compound; symmetry; system; functional; remark; electronic heat capacity coefficient γ [mJ/(mol K²)]; observed
TaNi7; Fm-3m, #225; uniaxially strained by -3% along [110]; PBEsol+DMFT; -; 41.704; -
Ca4Rh2Zn3; C2/m, #12; -; PBEsol+DMFT; -; 11.250; -
ScNiMg; P-62m, #189; -; PBEsol+DMFT; -; 6.612; -
Zr3NbC2N2(11-20) surface; P-6m2, #187; slab thickness = 6.3 Å; PBEsol+DMFT; -; 13.120; -
CrCu3Te3Se; R3m; -; PBEsol+DMFT; -; 68.360; -
FeAl6Si2; P-62m; (10-10) surface, 11.5 Å film; PBEsol+DMFT; -; 6.255; -
FeNi3S4; P-43m, #215; (001) plane strained biaxially by +1%; PBEsol+DMFT; -; 27.400; -
RuCo2GeSi2; Amm2; +1% uniaxial strain along [001]; PBEsol+DMFT; -; 18.606; -
Sc2Fe3RuC2P2; Cm, #8; -; PBEsol+DMFT; -; 13.26; -
NiSiP2; P-4m2, #115; ordered C222 structure; PBEsol+DMFT; -; 4.736; -
manganese diantimonide (MnSb2); Pnnm, #58; -; PBEsol+DMFT; -; 46.98; -
FeCo3B4; Pmm2, #25; -; PBEsol+DMFT; -; 16.512; -
alpha-VIr; -; -; PBEsol+DMFT; -; 4.664; -
LaNiPdAs2; I-4m2, #119; (110) plane strained biaxially by +1%; PBEsol+DMFT; -; 4.995; -
Co5Pd2; C2/m; (100) surface, 8.4 Å film; PBEsol+DMFT; -; 182.49; -
LaNiGeN; P4/nmm; (100) surface, 3.8 Å film; PBEsol+DMFT; -; 2.532; -
TiCoGe; P-62m, #189; -; PBEsol+DMFT; -; 8.451; -
YNbSi(100) surface; I4/mmm, #139; slab thickness = 3.9 Å; PBEsol+DMFT; -; 13.935; -
CoNiCu; P3m1; at 8 GPa; PBEsol+DMFT; -; 45.18; -
Co4NiCu3; R-3m, #166; (10-10) plane strained biaxially by +0.5%; PBEsol+DMFT; -; 133.44; -
HfTi2GaB; P4/mmm, #123; -; PBEsol+DMFT; -; 8.730; -
Zr3Ti3Sn2Si; P-62m, #189; -; PBEsol+DMFT; -; 12.942; -
Sc2Pt7RhIn6; Pm, #6; -; PBEsol+DMFT; doubtful: the cells may differ in a second way, such as a distortion that only some of them made, so their differences needn't come from the stated change; 16.11; -
AlB2-type VB2; P6/mmm; -; PBEsol+DMFT; -; 3.495; Sommerfeld coefficient 3.99 mJ/(mol K²) (from the heat capacity, on a strongly textured, nearly single-crystalline sample)
TiPtS3O; Cm; -; PBEsol+DMFT; -; 2.082; -
Hf2Nb2B3; C2/m, #12; -; PBEsol+DMFT; -; 6.825; -
HfCo8; I4/mmm, #139; -; PBEsol+DMFT; -; 107.10; -
Co3Ge2; R-3m, #166; -; PBEsol+DMFT; -; 33.760; -
Co2Al; P63/mmc; -; PBEsol+DMFT; -; 26.589; -
CoCu3Al(110) surface; I4mm, #107; slab thickness = 3.8 Å; PBEsol+DMFT; -; 119.55; -
CuAsSe4; C2/m, #12; sheared by +1.8% between the [100] and [010] axes; PBEsol+DMFT; -; 7.200; -
RuNi5(010) surface; Pmmn, #59; slab thickness = 3.7 Å; PBEsol+DMFT; -; 79.56; -